Calculated properties

r²SCAN gives CsKCoH<sub>3</sub> [No. 2] (remark: the magnetic order is undecided) a highest magnetic moment on any atom of 1.05 Bohr magnetons, a magnetization of 0.00 T, a modulus of the electron spin polarization P(E<sub>F</sub>) of 0.00 % and a lowest energy among non-FM spin configurations, referenced to FM of -3 meV per magnetic atom.
In the lab, FeF3 (R-3c) shows an ordered moment of 4.45 μB (rhombohedral, for Fe, neutron diffraction) and a saturation magnetisation of 0.004 T (300 K, weak ferromagnetic moment). r2SCAN+U gives rhombohedral iron trifluoride a highest magnetic moment on any atom of 4.08 Bohr magnetons, a magnetization of 0.00 T and a lowest energy among non-FM spin configurations, referenced to FM of -135 meV per magnetic atom.
r²SCAN gives MgCr<sub>2</sub>Nb<sub>2</sub>S<sub>8</sub> [No. 44] (remark: the magnetic order is undecided) a highest magnetic moment on any atom of 2.70 Bohr magnetons, a magnetization of 0.00 T and a lowest energy among non-FM spin configurations, referenced to FM of -4 meV per magnetic atom.
r²SCAN predicts that Y<sub>3</sub>Th [No. 194] (remark: the magnetic order is undecided) has a highest magnetic moment on any atom of 0.26 Bohr magnetons, a magnetization of 0.10 T, a modulus of the electron spin polarization P(E<sub>F</sub>) of 4 % and a lowest energy among non-FM spin configurations, referenced to FM of 1 meV per magnetic atom.
r2SCAN+rVV10 gives IrSi2O6 [P-1] a highest magnetic moment on any atom of 0.36 Bohr magnetons, a magnetization of 0.00 T and a lowest energy among non-FM spin configurations, referenced to FM of -5 meV per magnetic atom.
r2SCAN+U gives ZnMoO3 [C2/c] (remark: the magnetic order is undecided) a highest magnetic moment on any atom of 1.18 Bohr magnetons, a magnetization of 0.42 T and a lowest energy among non-FM spin configurations, referenced to FM of 1 meV per magnetic atom.
r²SCAN predicts that LiMn<sub>2</sub>Al [No. 216] has a highest magnetic moment on any atom of 3.73 Bohr magnetons, a magnetization of 0.03 T, a modulus of the electron spin polarization P(E<sub>F</sub>) of 17 % and a lowest energy among non-FM spin configurations, referenced to FM of -399 meV per magnetic atom.
As measured, MnTiO3 (R-3) has an ordered moment of 4.529 μB (for Mn, 5 K, neutron powder diffraction). r2SCANh gives pyrophanite (manganese(II) titanate) [No. 148] a highest magnetic moment on any atom of 4.14 Bohr magnetons, a magnetization of 0.00 T and a lowest energy among non-FM spin configurations, referenced to FM of -36 meV per magnetic atom.
r2SCAN+U predicts that Sr<sub>11</sub>LaFe<sub>6</sub>Mo<sub>6</sub>O<sub>36</sub> [No. 1] has a highest magnetic moment on any atom of 3.94 Bohr magnetons, a magnetization of 0.14 T and a lowest energy among non-FM spin configurations, referenced to FM of -96 meV per magnetic atom.
r²SCAN predicts that MgFeAg2 [Pmma] (remark: the magnetic order is undecided) has a highest magnetic moment on any atom of 3.05 Bohr magnetons, a magnetization of 0.51 T, a modulus of the electron spin polarization P(E<sub>F</sub>) of 44 % and a lowest energy among non-FM spin configurations, referenced to FM of 0.0 meV per magnetic atom.
r²SCAN predicts that Ba<sub>5</sub>V<sub>5</sub>O<sub>14</sub> [No. 164] has a highest magnetic moment on any atom of 1.66 Bohr magnetons, a magnetization of 0.03 T and a lowest energy among non-FM spin configurations, referenced to FM of -4 meV per magnetic atom.
r²SCAN gives Ba<sub>3</sub>AlO<sub>5</sub> [No. 140] a highest magnetic moment on any atom of 0.43 Bohr magnetons, a magnetization of 0.08 T, a modulus of the electron spin polarization P(E<sub>F</sub>) of 100 % and a lowest energy among non-FM spin configurations, referenced to FM of 16 meV per magnetic atom.
r²SCAN predicts that CsGdSiS<sub>4</sub> [No. 19] (remark: the magnetic order is undecided) has a highest magnetic moment on any atom of 6.98 Bohr magnetons, a magnetization of 0.00 T and a lowest energy among non-FM spin configurations, referenced to FM of 0.0 meV per magnetic atom.
r2SCAN+U predicts that CuSnO3 [P63/mmc] (remark: the magnetic order is undecided) has a highest magnetic moment on any atom of 0.72 Bohr magnetons, a magnetization of 0.22 T, a modulus of the electron spin polarization P(E<sub>F</sub>) of 72 % and a lowest energy among non-FM spin configurations, referenced to FM of 0.5 meV per magnetic atom.
r2SCAN+rVV10 gives NaMgAlIrO<sub>6</sub> [No. 5] a highest magnetic moment on any atom of 1.15 Bohr magnetons, a magnetization of 0.00 T and a lowest energy among non-FM spin configurations, referenced to FM of -72.6 meV per magnetic atom.
r²SCAN gives CuFeScIrO5 [P3m1] a highest magnetic moment on any atom of 3.57 Bohr magnetons, a magnetization of 0.00 T and a lowest energy among non-FM spin configurations, referenced to FM of -260.7 meV per magnetic atom.
HSEsol predicts that Pb<sub>15</sub>GdPS<sub>15</sub> [No. 107] has a highest magnetic moment on any atom of 6.99 Bohr magnetons and a magnetization of 0.10 T.
r2SCAN+rVV10 predicts that LiLa3Ti4O12 [Cm] (remark: the magnetic order is undecided) has a highest magnetic moment on any atom of 0.32 Bohr magnetons, a magnetization of 0.00 T, a modulus of the electron spin polarization P(E<sub>F</sub>) of 0.00 % and a lowest energy among non-FM spin configurations, referenced to FM of -1 meV per magnetic atom.
r²SCAN gives KTi3Mo10S26 [P-6, #174] (remark: the magnetic order is undecided) a highest magnetic moment on any atom of 0.33 Bohr magnetons, a magnetization of 0.04 T, a modulus of the electron spin polarization P(E<sub>F</sub>) of 25 % and a lowest energy among non-FM spin configurations, referenced to FM of -1 meV per magnetic atom.
HSE predicts that Ba3Fe2TiO9 [P63mc] has a highest magnetic moment on any atom of 4.01 Bohr magnetons, a magnetization of 0.00 T and a lowest energy among non-FM spin configurations, referenced to FM of -2 meV per magnetic atom.
r²SCAN predicts that Sr<sub>3</sub>Ti<sub>3</sub>O<sub>8</sub> [No. 12] (remark: the magnetic order is undecided) has a highest magnetic moment on any atom of 0.35 Bohr magnetons, a magnetization of 0.13 T, a modulus of the electron spin polarization P(E<sub>F</sub>) of 80 % and a lowest energy among non-FM spin configurations, referenced to FM of 4 meV per magnetic atom.
GGA-PBEsol gives CaNiPd<sub>2</sub> [No. 123] a highest magnetic moment on any atom of 0.56 Bohr magnetons, a magnetization of 0.13 T, a modulus of the electron spin polarization P(E<sub>F</sub>) of 60 % and a lowest energy among non-FM spin configurations, referenced to FM of 22 meV per magnetic atom.
r²SCAN predicts that TiCoNi2 [P4/mmm] has a highest magnetic moment on any atom of 0.95 Bohr magnetons, a magnetization of 0.22 T, a modulus of the electron spin polarization P(E<sub>F</sub>) of 87 % and a lowest energy among non-FM spin configurations, referenced to FM of 58 meV per magnetic atom.
r2SCAN+rVV10 gives LaVP<sub>2</sub> [No. 129] a highest magnetic moment on any atom of 1.54 Bohr magnetons, a magnetization of 0.27 T, a modulus of the electron spin polarization P(E<sub>F</sub>) of 92 % and a lowest energy among non-FM spin configurations, referenced to FM of 29 meV per magnetic atom.
r2SCAN+U gives Co<sub>2</sub>IrO<sub>4</sub> [No. 20] a highest magnetic moment on any atom of 2.60 Bohr magnetons, a magnetization of 0.15 T, a modulus of the electron spin polarization P(E<sub>F</sub>) of 100 % and a lowest energy among non-FM spin configurations, referenced to FM of -17 meV per magnetic atom.
r²SCAN predicts that FeOs [No. 129] has a highest magnetic moment on any atom of 2.93 Bohr magnetons, a magnetization of 1.43 T, a modulus of the electron spin polarization P(E<sub>F</sub>) of 14 % and a lowest energy among non-FM spin configurations, referenced to FM of 20 meV per magnetic atom.
r²SCAN predicts that MgPt<sub>2</sub>Ru<sub>2</sub>IrO<sub>12</sub> [No. 65] (remark: the magnetic order is undecided) has a highest magnetic moment on any atom of 0.46 Bohr magnetons, a magnetization of 0.00 T, a modulus of the electron spin polarization P(E<sub>F</sub>) of 0.00 % and a lowest energy among non-FM spin configurations, referenced to FM of -11 meV per magnetic atom.
r²SCAN predicts that TaVGe2 [P21] has a highest magnetic moment on any atom of 1.09 Bohr magnetons, a magnetization of 0.00 T and a modulus of the electron spin polarization P(E<sub>F</sub>) of 0.00 %.
r²SCAN gives LiMgMn<sub>2</sub>Te<sub>4</sub> [No. 82] a highest magnetic moment on any atom of 4.28 Bohr magnetons, a magnetization of 0.41 T, a modulus of the electron spin polarization P(E<sub>F</sub>) of 100 % and a lowest energy among non-FM spin configurations, referenced to FM of 37 meV per magnetic atom.
r2SCAN+rVV10 predicts that Bi<sub>2</sub>Ni<sub>2</sub>S<sub>5</sub> [No. 12] has a highest magnetic moment on any atom of 1.40 Bohr magnetons, a magnetization of 0.00 T and a lowest energy among non-FM spin configurations, referenced to FM of -61 meV per magnetic atom.
r2SCAN+rVV10 gives Fe<sub>7</sub>Ge [No. 229] a highest magnetic moment on any atom of 2.77 Bohr magnetons, a magnetization of 2.22 T, a modulus of the electron spin polarization P(E<sub>F</sub>) of 12 % and a lowest energy among non-FM spin configurations, referenced to FM of 160 meV per magnetic atom.
r²SCAN predicts that V<sub>6</sub>FeNi [No. 200] has a highest magnetic moment on any atom of 1.48 Bohr magnetons, a magnetization of 0.00 T, a modulus of the electron spin polarization P(E<sub>F</sub>) of 0.00 % and a lowest energy among non-FM spin configurations, referenced to FM of -9 meV per magnetic atom.